Computed values

r2SCAN predicts that orthorhombic LiBiO3 (Pnma, orthorhombic) has a volumetric mass density of 7.55 g/cm³, a decomposition energy (negative if stable) of 43 meV per atom and a cohesive energy per atom of 3.78 eV/atom.
As measured, Mn2Mo3O8 (P63mc) has a volume of 11.50 Å³/atom (diffraction). r2SCAN gives trigonal Mn2Mo3O8 (P3m1, trigonal) a cell volume per atom of 11 Å³/atom.
r²SCAN+rVV10 gives monoclinic Ba2SrCrN3 (P2_1/m, monoclinic) a cell volume per atom of 22 Å³/atom.
PBEsol gives CrB-type HfAl (Cmcm, orthorhombic) an electron-phonon resistivity at 300 K along the direction of highest conductivity of 16.49 uOhm cm, a ratio of the resistivity along the least conductive direction to that along the most conductive of 2.98, a phonon-limited electrical resistivity at 77 K from the Ziman formula of 5.31 uOhm cm, a phonon-limited TCR at 300 K of 0.35 % per K, an electron momentum relaxation time at 300 K (Drude model) of 8.0 fs and a plasma frequency (PBEsol) of 4.65 eV.
r²SCAN+rVV10 gives tetragonal BaBe2P2 (I4/mmm, tetragonal) a formation energy from the elements of -0.9 eV/atom.
r2SCAN predicts that monoclinic NaSeO2F (Cc, monoclinic) (remark: without LO-TO splitting) has a maximum zone-center phonon frequency (no LO-TO splitting) of 895 cm-1.
In the lab, LiZr2(PO4)3 (phase not stated) shows a density of 3.14 g/cm³ (single crystal, directly measured density). r2SCAN predicts that alpha-LiZr2(PO4)3 has a volumetric mass density of 3.18 g/cm³, a decomposition energy (negative if stable) of 18 meV per atom and a cohesive energy per atom of 6.11 eV/atom.
G₀W₀@r²SCAN gives rhombohedral Cs2NaInH6 (R-3m, rhombohedral) a calculated Eg,dir − Eg (G0W0, no excitonic effects) of 0.18 eV.
rev-vdW-DF2 gives orthorhombic ordered KMgSb0.5P0.5 (Imma, orthorhombic) an electron effective mass m* of 0.15 m₀.
r2SCAN gives tetragonal HfGeSe (P4/nmm, tetragonal) a magnetization M of 0.0 μ_B/atom.
r²SCAN+U predicts that triclinic Li6Ni13Si6O32 (P-1, triclinic) has a formation energy from the elements of -1.9 eV/atom.
r2SCAN predicts that orthorhombic YbNiAl2 (Cmcm, orthorhombic) has a volumetric mass density of 6.75 g/cm³, a decomposition energy (negative if stable) of -29 meV per atom, a cohesive energy per atom of 4.05 eV/atom and a DOS at the Fermi level of 1.27 per eV per atom.
r2SCAN predicts that UMn2B2 (I4/mmm) has a calculated VBM–CBM gap of 0.0 eV.
MACE-MPA-0+D3(BJ) (machine-learned potential) gives a sheet of Mo2S3Se (C2/m) (2 layers) an energy of cleavage of 0.6 J/m².
r2SCAN gives ScP2O6F (I-42d) a magnetization M of 0.0 μ_B/atom.
r2SCAN predicts that monoclinic CaBeSiO4 (Cc, monoclinic) has a formation energy from the elements of -3.2 eV/atom.